DFT results

r2SCAN gives La$_2$Au$_4$ZnBi in P$\bar{3}$m1, no. 164 a formation energy of -0.73 eV/atom.
r2SCAN gives Ca6Ag2Ga in Fmmm a mean Bader charge (Ca) of 1.17 e, a mean Bader charge (Ag) of -2.35 e and a mean Bader charge (Ga) of -2.31 e.
r2SCAN gives CaZnGa$_2$ in Cmcm, no. 63 a permittivity at 633 nm (ε1) of -3.2 and a permittivity at 633 nm (ε2) of 29.
r2SCAN+rVV10 predicts that ZrTe$_2$ (zirconium ditelluride) in R$\bar{3}$m, no. 166 (+1.2% uniaxial strain along [11-20]) has a density of states within about 0.2 eV of the Fermi level of 0.203 states/eV per atom and a mean Fermi velocity of 4.246 10⁵ m/s.
PBEsol predicts that Ge$_7$S$_5$Se$_2$ in C2/m, no. 12 has a theoretical band gap of 0.00 eV.
HSE06 predicts that the (100) face of CaCoPdGe$_2$ in I$\bar{4}$m2, no. 119 (4.1 Å film) has a density of states within about 0.2 eV of the Fermi level of 0.422 states/eV per atom, a spin polarisation near the Fermi level of 21.10 % and a largest spin moment on one atom of 1.857 μB.
r2SCAN predicts that matlockite (lead fluorochloride) in P4/nmm, no. 129 has a strongest infrared line of 68 cm-1, a strongest infrared line's intensity of 542 km/mol, a total infrared intensity of 962 km/mol and a highest polar longitudinal frequency of 352 cm-1.
HSE06+D3 predicts that N (nitrogen) in P6$_3$/mmc, no. 194 has a theoretical band gap of 9.24 eV. Experiment gives N2 (Pa-3) an optical gap of 8.5 eV (film, 6 K, VUV absorption).
r2SCAN + SOC gives Ca$_3$Ge$_2$P$_4$ in P2$_1$/c, no. 14 (remark: The undoped crystal's own electrons and holes change the coefficient by 10 μV/K or more up to 10¹⁸ per cm³ at 900 K, and the second set's often at heavier doping and lower temperature too. Those values hang on the gap, and on giving electrons and holes the same relaxation time. r2SCAN usually makes a gap too narrow. HSE06 gives these bands a gap of 1.37 eV) a undoped Seebeck coefficient (600 K) of -132 μV/K and a undoped Seebeck coefficient (900 K) of -163 μV/K.
r2SCAN predicts that Y$_3$RuSi$_3$ in C2/m, no. 12 has an elastic constant (C44) of 78.9 GPa, an elastic constant (C55) of 59.0 GPa, an elastic constant (C66) of 78.6 GPa, an elastic constant (C15) of -9.7 GPa, an elastic constant (C25) of 1.1 GPa and an elastic constant (C35) of 6.5 GPa.
r2SCAN+rVV10 gives Ba$_2$MgSnTe$_5$ in Cmc2$_1$, no. 36 an energy above hull of 38 meV/atom, a cohesive energy of 3.69 eV/atom, a density of 5.43 g/cm³ and a formation energy with spin-orbit coupling of -1.212 eV/atom.
HSE06 gives C$_{i}$ in diamond cubic silicon a net spin moment (charge +1) of 1 μB, a net spin moment (charge 0) of 0 μB and a net spin moment (charge -1) of 1 μB.